DFT results

Formula; Symmetry; System; Functional; Volume [Å³/atom]; lab value
hexagonal LaPtSb; #194; -; SevenNet-0 (machine-learned potential); 26.0; -
orthorhombic Li3Sr2Br7; #36; -; r2SCAN+rVV10; 29.5; -
orthorhombic Rb2HfTeS2; #63; -; r2SCAN+rVV10; 32.5; -
hexagonal YbNb3O6; #182; -; r²SCAN; 12.8; -
rhombohedral Tl2Ga2Se3Te; #160; -; rVV10; 30.3; -
tetragonal La2Pt4Zn3In; #115; -; r²SCAN; 20.0; -
tetragonal RbTlSnCl4; #107; -; r2SCAN+rVV10; 34.2; -
Cs2Li3GaO4; Ibam; -; r²SCAN; 14.9; -
Ti2IrB2; P4/mbm; -; r²SCAN; 11.1; -
rhombohedral CsKNaAu3Bi2; #160; -; PBEsol; 30.0; -
AcCd2; Imma; -; r²SCAN; 29.6; -
orthorhombic LiCrAsO; #51; -; r²SCAN; 14.2; -
orthorhombic MgCd2ZnSTe3; #38; -; PBEsol; 29.7; -
defect chalcopyrite HgIn2Te4; -; -; PBE+D3; 34.6; volume = 33.81 Å³/atom (diffraction)
3C-aluminum nitride; -; -; r²SCAN; 10.4; AlN (P63mc): volume = 10.43 Å³/atom (diffraction)
orthorhombic GaAlNAs; #17; under biaxial strain of -2% in the (010) plane; PET-OMat-S (machine-learned potential); 16.2; -
IrAl2; Pnma; -; r²SCAN; 14.8; -
cubic ScMgPtIn; #216; -; HSE06; 18.2; -
cubic SnSe2 (tin(IV) selenide); #227; -; r2SCAN+rVV10; 26.6; SnSe2 (P-3m1): volume = 25.74 Å³/atom (diffraction)
tetragonal BaCuSeF; #129; -; r²SCAN; 20.4; -
C6H15Cl3CuN2O; Pna21; at 1.5 GPa; rVV10; 9.0; C6H15Cl3CuN2O (Pna21) at ambient pressure: volume = 9.76 Å³/atom (93 K, diffraction)
orthorhombic BaAlSn3; #63; -; r²SCAN; 29.8; -
trigonal CdS2O6F2 (cadmium fluorosulfate); #147; -; r2SCAN+rVV10; 14.3; -
NbCr6Mo; P4/mmm; -; SevenNet-l3i5 (machine-learned potential); 12.9; -